First-principles data

| formula | symmetry | case | measured | functional | remark | result |
|---|---|---|---|---|---|---|
| ordered Cs1.5Rb0.5Te | P-4m2, tetragonal | ε_biax = +1.5% in the (001) plane | - | DFT-LDA | - | volume 53.0 Å³/atom |
| PbZn3TeSe3 | Pm, monoclinic | - | - | BEEF-vdW | doubtful: the result may have an error that comes from the set-up or the analysis | lowest zone-center optical phonon frequency (negative if imaginary) 12.01 cm-1 |
| Na on AlGaSb2(001) | - | - | - | r²SCAN | - | interfacial energy -1.22 J m⁻² |
| Au2RuBr6 | C2/c, monoclinic | - | - | r2SCAN+rVV10 | - | magnetization M 0.00 μ_B/atom |
| NaAlF5 | C2/c, monoclinic | - | - | r²SCAN | - | volume 13.1 Å³/atom |
| W2Mo5 | C2/m, monoclinic | - | - | r²SCAN | - | W 5d PDOS at EF (states/eV/W atom) 0.37; Mo 4d PDOS at EF (states/eV/Mo atom) 0.48 |
| crystalline HfNbN2 electrode on amorphous HfO2, with 4.5 interfacial O atoms per nm² | - | - | - | r²SCAN | a learned potential made the glass; this method failed its lab check | effective work function of the metal on the dielectric 4.420 eV |
| LaEr3S6 | P21/m | - | - | r²SCAN | - | specific heat at constant volume at 298 K 0.278 J/g·K |
| KOs2O8 | P-1, triclinic | - | - | r2SCAN+rVV10 | - | magnetization M 0.09 μ_B/atom |
| MnCu3 | I4/mmm, tetragonal | - | - | r²SCAN | - | bulk modulus B 135 GPa |
| Ni | - | - | - | r²SCAN | - | Ni 3d PDOS at EF (states/eV/Ni atom) 1.10 |
| Cu3VSe2S2 | Cmm2 | - | - | r²SCAN | - | vibrational Helmholtz energy A_vib at 50 K 38 meV per atom; vibrational Helmholtz energy A_vib at 100 K 34 meV per atom; vibrational Helmholtz energy A_vib at 200 K 17 meV per atom; vibrational Helmholtz energy A_vib at 298 K -10 meV per atom; vibrational Helmholtz energy A_vib at 600 K -134 meV per atom; vibrational Helmholtz energy A_vib at 1000 K -358 meV per atom |
| AlSb | P42/mnm, tetragonal | - | AlSb (F-43m): electronic permittivity 10.24 (300 K), refractive index 3.18 | r²SCAN | - | lowest zone-center optical phonon frequency (negative if imaginary) 15.97 cm-1; average ε∞ 9.662; directionally averaged long-wavelength refractive index 3.108 |
| W2Rh5Ir | Amm2, orthorhombic | - | - | r²SCAN | - | single-crystal elastic constant C44 168 GPa; single-crystal elastic constant C55 141 GPa; single-crystal elastic constant C66 135 GPa |
| BaSrGa | I4mm, tetragonal | - | - | r2SCAN+rVV10 | - | N(EF) 0.65 per eV per atom |
| GeH2F2 | C2/m, monoclinic | - | - | HSE06+BSE | - | EB of the lowest-lying direct exciton 1.196 eV; first bright exciton energy EX 3.794 eV; refractive index n at 589 nm with electron-hole interaction 1.863 |
| Sr3Au2 | R-3 | - | volume 32.59 Å³/atom (diffraction) | r²SCAN | - | volume 33.3 Å³/atom |
| Zr2Fe | Cmcm, orthorhombic | - | - | GGA-PBEsol | - | density of states within about 0.2 eV of the Fermi energy 0.862 states/eV per atom; spin polarisation of the electronic states near the Fermi level 6.86 %; maximum local spin moment 0.218 Bohr magnetons |
| C16H16O7 | Fdd2 | - | - | r2SCAN+rVV10 | - | electron effective mass m* 3.60 mₑ |
| DyCuOSe | P4/nmm | - | - | r2SCAN shifted to the HSE06 gap | - | n⊥c (λ = 589 nm) 2.81; n (E ∥ c, λ = 589 nm) 2.67 |
| CsAu3Te2 | P-3m1, trigonal | - | - | r2SCAN+rVV10 | - | electron density-of-states effective mass 0.61 mₑ; Nc at 300 K 1.2e+19 cm⁻³; E_CB2 − E_CB1 0.88 eV; mh* 1.1 mₑ; effective hole mass for density of states calculations 4.0 mₑ; Nv at 300 K 2e+20 cm⁻³ |
| KGa | Pnma, orthorhombic | - | - | r²SCAN | metallic, and in good metals electrons carry most of the heat | bulk-to-shear modulus ratio 2.13; longitudinal sound velocity vL 3.27 km/s; transverse wave speed cT 1.76 km/s; average sound velocity 1.96 km/s; θD 177 K; minimum lattice thermal conductivity κ_min 0.35 W/mK |
| tetragonal AlInAs2(001) [zincblende (100)] on chalcopyrite MgGeP2(001) | - | - | - | r2SCAN+rVV10 | not checked against measurements | VBO (AlInAs2 relative to MgGeP2) 0.44 eV; CBO (AlInAs2 relative to MgGeP2) -0.11 eV |
| ordered Hf0.5Ti0.5NBr | P2/m, monoclinic | - | - | r2SCAN+D3(BJ) | - | calculated bandgap 1.13 eV |